Computed values

Within r²SCAN, ordered VW1.5Mo1.5 (Immm) is found to have a volume of 15 Å³/atom. SrCuO2 (Cmcm) was studied in MACE-MPA-0 (machine-learned potential), where its volume equals 14 Å³/atom. Zn3AuCa (I4mm) was studied in PET-OMAD-S (machine-learned potential), where its volume equals 19 Å³/atom. Within MACE-MPA-0 (machine-learned potential), Ag3InAl2Se6 (I-4) is found to have a volume of 27 Å³/atom. Within HSE06, NbW (Fd-3m) is found to have a volume of 17 Å³/atom. Hf4SnC2Se (P-6m2) was studied in GGA-PBEsol, where its volume equals 16 Å³/atom. AlNaPo2 (I4/mcm) was studied in r²SCAN+rVV10, where its volume equals 31 Å³/atom. Mn5Ga3 (P63/mcm) was studied in r²SCAN, where its volume equals 15 Å³/atom. Within r²SCAN+rVV10, Mn7As3 (P63mc) is found to have a volume of 16 Å³/atom. Within optPBE-vdW, ordered PtIn0.75Ga0.25 (I4/mmm) is found to have a volume of 18 Å³/atom. Al6NP2As3 (P3m1) was studied in GFN1-xTB (tight binding), where its volume equals 20 Å³/atom. Within r²SCAN, WMoTa2Si2C6 (Cm) ((001) biaxial strain, ε = +1.2%) is found to have a volume of 13 Å³/atom. Within r²SCAN-L, Ga2SiSe (Fdd2) is found to have a volume of 23 Å³/atom. Within PET-OMAD-S (machine-learned potential), Ge3Si2C (P3m1) ((10-10) biaxial strain, ε = +1%) is found to have a volume of 18 Å³/atom. Within LDA, WTa7 (Cmmm) is found to have a volume of 17 Å³/atom. SnAg2MgSe4 (I-4) was studied in r²SCAN+SOC, where its volume equals 27 Å³/atom. Ga2CuIr2CrHf2 (P-4m2) was studied in GGA-PBEsol, where its volume equals 15 Å³/atom. Pd7Te3 (C2/m) was studied in r²SCAN, where its volume equals 18 Å³/atom. Within optB88-vdW, Zr2NbTe3SSe2 (Cm) is found to have a volume of 27 Å³/atom. SrCo2As2 (I4/mmm) was studied in PET-OMat-S (machine-learned potential), where its volume equals 18 Å³/atom. Within r²SCAN, SnRhMg (F-43m) is found to have a volume of 20 Å³/atom. Pt3Pd2Mo (Cmmm) was studied in r²SCAN, where its volume equals 15 Å³/atom. Pt7I2Br12 (Cmce) was studied in r²SCAN, where its volume equals 32 Å³/atom. CrRbSbCl6 (C2) was studied in r²SCAN+U+rVV10, where its volume equals 31 Å³/atom. Within LDA, Sn2CdBeAs4 (I-4) is found to have a volume of 24 Å³/atom. Hf3SSeTe4 (P3m1) (at 2 GPa) was studied in r²SCAN+D3(BJ), where its volume equals 27 Å³/atom. Within r²SCAN, cubic SnO2 (Pa-3) (-0.5% [111] uniaxial strain) is found to have a volume of 11 Å³/atom. In the lab, unstrained SnO2 (P42/mnm) shows a volume of 11.92 Å³/atom (diffraction). Within r²SCAN, AlGa2Pt2 (P-3m1) is found to have a volume of 16 Å³/atom. MnAuPd (I4mm) was studied in GGA-PBEsol (remark: not the ground state), where its volume equals 15 Å³/atom. Within GGA-PBEsol, AlTiO3 (Pnma) ((001) biaxial strain, ε = +3%) is found to have a volume of 9 Å³/atom. HfLa2CaO6 (R3) was studied in r²SCAN, where its volume equals 15 Å³/atom. Al3AgSr (I4mm) was studied in r²SCAN, where its volume equals 22 Å³/atom.